Computed values

compound, symmetry, theory, largest spin moment within a sphere [μB], best other order less best altermagnet [meV per magnetic atom], measured
MnGe, P213, r2SCAN, 3.19, -82, "ordered moment 1.83 μB (B20 cubic, for Mn, 10 K, neutron powder diffraction)"